Computed values

Task: estimate the r2SCAN with HSE06 band edges result for RuTl on amorphous SiO2 (remark: a learned potential made the glass; doubtful).
Answer: hole barrier 5.29 eV

Q: What does DFT (r2SCAN) give for RhLa5 (C2/m, monoclinic)?
A: The elastic constant (C46) is -2.4 GPa.

Task: estimate the r2SCAN+rVV10 with HSE06 band edges result for the C vacancy (V_C) in C19H13BrO3S (P-1, triclinic) (Wyckoff position 2i (0.1, 0.12, 0.43), chemical potentials set by the decomposition products).
Answer: formation energy with Fermi level in mid gap 0.81 eV

Task: estimate the DFT (r2SCAN) result for AuCo5S8 (F-43m, cubic).
Answer: interband ε2 (0.5 eV) 23, interband ε2 (0.75 eV) 12, interband ε2 (1 eV) 26, interband ε2 (1.25 eV) 13, interband ε2 (1.5 eV) 12 and interband ε2 (2 eV) 15

Task: estimate the DFT (r2SCAN) result for the (11-20) surface of RbHgTlCl6 (P312) (3.4 Å film).
Answer: surface ionization energy 7.50 eV

Q: What does r2SCAN with HSE06 band edges give for a substitutional La impurity at the Sr site (La_Sr) in GaScSr2S5 (Cmc21, orthorhombic) (Wyck. 4a, frac. coords. 0 0.13 0.36) (remark: further charges may be stable)?
A: The unpaired electrons (charge +1) is 0.00 and the unpaired electrons (charge 0) is 1.

Task: estimate the DFT (r2SCAN) result for RhAuZn4 (Immm).
Answer: wavelength (dip in reflectance) 420 nm and reflectance (dip in reflectance) 43 %

Q: What does diffusion Monte Carlo on cohesion (with LDA's fixed nodes, against r2SCAN) give for PbSb2O6-type calcium metaantimonate (P-31m, trigonal)?
A: The correction by diffusion Monte Carlo to the cohesive energy is 0.09 eV per atom.

Q: What does DFT (r2SCAN) give for BaCaMg2Si2 (P-3m1) (at 300 K)?
A: The cubic forces at classical thermal displacements percent of harmonic is 17, the four phonon percent of heat carrying phonons scattering is 12 and the tunnelling percent of conductivity is 12.

Experiment gives ZrSiO4 (I41/amd) a formation enthalpy of -2024 kJ/mol (298 K, NIST-JANAF thermochemical tables).
Q: What does r2SCAN0 give for zircon-type ZrSiO4?
A: The energy of formation is -3.51 eV/atom.

Q: What does DFT (r2SCAN) give for CaZnOS (P63mc)?
A: The volume is 17.2 Å³/atom.

Q: What does r2SCAN with HSE06 band edges give for Hg on Zn's site in HgZn2S3 (Fdd2) (site 8a at 0 0 0.5, in the growth that favours it most)?
A: The formation energy with Fermi level in mid gap is 0.10 eV.

Task: estimate the r2SCAN+rVV10 result for BN (Fmm2) (+4.5% shear strain between [001] and [100]).
Answer: lowest optical phonon at the zone centre (negative if imaginary) 766.9 cm⁻¹

Task: estimate the DFT (r2SCAN) result for In5Ca6N (R-3c, rhombohedral).
Answer: energy of formation -0.65 eV/atom

Task: estimate the hybrid DFT (HSE06) result for the olivine-type ScLiSiO4(010) surface (terminated by a half layer of Li over O, from the bulk band edges).
Answer: surface electron affinity 1.39 eV

Q: What does DFT (r2SCAN) give for SnLiS2 (R-3m, rhombohedral)?
A: The volume is 19.4 Å³/atom.

Task: estimate the DFT (r2SCAN) result for Al4Ga (I4/mmm, tetragonal).
Answer: colour CIELAB (L*) 96, colour CIELAB (a*) 0.00, colour CIELAB (b*) -1 and colour CIELAB (C*) 1

Task: estimate the DFT (r2SCAN) result for ZnNiU (P-62m, hexagonal).
Answer: states at the Fermi level per eV per atom of its element (U 6d) 0.40, states at the Fermi level per eV per atom of its element (U 5f) 1.01, states at the Fermi level per eV per atom of its element (Ni 3d) 0.18 and states at the Fermi level per eV per atom of its element (Zn 3d) 0.009

Task: estimate the r2SCAN+rVV10 result for the (110) surface plane of aluminium trichloride (AlCl3) (C2/m, monoclinic).
Answer: surface energy 0.27 J/m2

Q: What does r2SCAN+rVV10 shifted to the HSE06 gap give for Cu3Ga3Te4Se2 (Cc)?
A: The refractive index at long wavelengths is 3.13, the electronic permittivity is 9.82, the refractive index at 589 nm is 3.77, the birefringence at long wavelengths is 0.016, the birefringence at 589 nm is 0.118 and the onset of direct absorption at 1 per μm is 1.20 eV.

Q: What does PET-OMAD-S (machine-learned potential) give for a substitutional Au impurity at the Ag site (Au_Ag) (site 1 of 2) in Ag4Pt3 (R3, rhombohedral) (sublattice concentration 1/16)?
A: The substitution energy is -0.04 eV.

Task: estimate the DFT (r2SCAN) result for Pd6LaSb4 (P-6m2, hexagonal).
Answer: volume 19.8 Å³/atom

Q: What does r2SCAN+rVV10 give for PuPb2Cl8 (C2/m, monoclinic)?
A: The site moments (Pu) is 3.83 μB.

Task: estimate the r2SCAN with HSE06 band edges result for As on Se's site in Be2TeSe (I-42d).
Answer: transition level above valence band (0/-1) 0.73 eV and transition level below conduction band (0/-1) 2.23 eV